DFT results

At the TPSS level, Al3 In1 O6 [C2/m, no. 12] shows a formation energy per atom of -2.64 eV atom⁻¹.
At the r2SCAN+rVV10 level, Ba3 O8 V2 [R3̄m, no. 166] shows a formation energy per atom of -3.20 eV atom⁻¹.
According to r2SCAN, Hg1 K1 O8 S2 [P3̄, no. 147] has a formation energy per atom of -1.31 eV atom⁻¹.
According to PBEsol, Ir1 Mg1 Pt1 Sc1 [F4̄3m, no. 216] has a formation energy per atom of -0.86 eV atom⁻¹.
At the TPSS level, Ag1 Al1 [Pm3̄m, no. 221] shows a formation energy per atom of 0.03 eV atom⁻¹.
At the r2SCAN level, Ir3 Zn2 [R3̄m, no. 166] shows a formation energy per atom of -0.14 eV atom⁻¹.
According to rVV10, C₁₈H₁₂F₄ [P1̄, no. 2] (remark: doubtful: the cell isn't fully relaxed) has a formation energy per atom of -0.30 eV atom⁻¹.
At the LAK level, Co1 Fe1 V1 [P4/nmm, no. 129] (remark: doubtful) shows a formation energy per atom of -0.05 eV atom⁻¹.
At the r2SCAN level, Rb4CuSi2O7 [P-1] shows a formation energy per atom of -2.25 eV atom⁻¹.
According to PET-OMat-S (machine-learned potential), Bi2 P2 Ti3 Zr1 [P6̄m2, no. 187] (ordered P3m1 structure with 23% unlike-atom pairs) (remark: doubtful: a label or description may not fit the structure that was computed) has a formation energy per atom of -0.79 eV atom⁻¹.
At the r2SCAN level, Ni9 Y2 Zr1 [R3̄m, no. 166] shows a formation energy per atom of -0.33 eV atom⁻¹.
At the r2SCAN level, a randomly mixed alloy of AgGa₀.₇₅Al₀.₂₅Se₂ [I4̄2d, no. 122] shows a formation energy per atom of -0.59 eV atom⁻¹.
At the HSE06 level, Ti1 Zn2 Zr1 [P4/mmm, no. 123] shows a formation energy per atom of -0.23 eV atom⁻¹.
According to r2SCAN, Ca3 Ge8 Rh3 [C2/m, no. 12] has a formation energy per atom of -0.50 eV atom⁻¹.
At the r2SCAN+U+rVV10 level, Cr1 O8 S2 [C2/m, no. 12] shows a formation energy per atom of -1.47 eV atom⁻¹.
According to r2SCAN+rVV10, CaRuIn [Pnma] has a formation energy per atom of -0.08 eV atom⁻¹.
At the r2SCAN level, As1 F8 H2 K1 [C2/m, no. 12] shows a formation energy per atom of -2.28 eV atom⁻¹.
At the r2SCAN level, Be1 F6 Mn1 [P2₁/m, no. 11] shows a formation energy per atom of -2.90 eV atom⁻¹.
According to r2SCAN+rVV10, K6GaP5 [Pmmn] has a formation energy per atom of -0.55 eV atom⁻¹.
According to r2SCAN, Ag1 O6 Sb1 Te1 [Pna2₁, no. 33] has a formation energy per atom of -1.06 eV atom⁻¹.
At the optB86b-vdW level, yellow-phase CsPbI₃ shows a formation energy per atom of -1.07 eV atom⁻¹. Experimentally, CsPbI3 (Pnma) has a formation enthalpy of -538.9 kJ/mol (solution calorimetry in DMSO).
According to PBE, YNi2B2C [I4/mmm] has a formation energy per atom of -0.52 eV atom⁻¹.
According to r2SCAN, Al3 Cu2 Hf1 Ni1 Sc2 [Ima2, no. 46] has a formation energy per atom of -0.55 eV atom⁻¹.
At the r2SCAN level, Pd1 V4 Zn1 [P4/mmm, no. 123] shows a formation energy per atom of -0.07 eV atom⁻¹.
According to r2SCAN, La1 Pd4 Si4 Y1 [P4/mmm, no. 123] has a formation energy per atom of -0.96 eV atom⁻¹.
According to PET-OMat-S (machine-learned potential), Ca1 Se4 Sn3 [Cmmm, no. 65] has a formation energy per atom of -0.81 eV atom⁻¹.
At the RPA@r2SCAN level, Al1 C1 Ti2 [R3̄m, no. 166] shows a formation energy per atom of -0.70 eV atom⁻¹.
According to r2SCAN+rVV10, a randomly mixed alloy of Ge₀.₀₅₇Cd₀.₉₄₃Te [F4̄3m, no. 216] has a formation energy per atom of -0.46 eV atom⁻¹.
According to r2SCAN, O5 Sc2 Sr2 [Immm, no. 71] has a formation energy per atom of -3.35 eV atom⁻¹.
At the SCAN+rVV10 level, Ag1 Cu1 [Pm3̄m, no. 221] shows a formation energy per atom of 0.12 eV atom⁻¹.
At the r2SCAN+rVV10 level, Bi2 Rb3 Te6 U1 [C2/m, no. 12] shows a formation energy per atom of -0.90 eV atom⁻¹.
According to LAK, Sr4SnGeO8 [Cmmm] (remark: doubtful: it includes the strain energy of another functional's geometry) has a formation energy per atom of -2.71 eV atom⁻¹.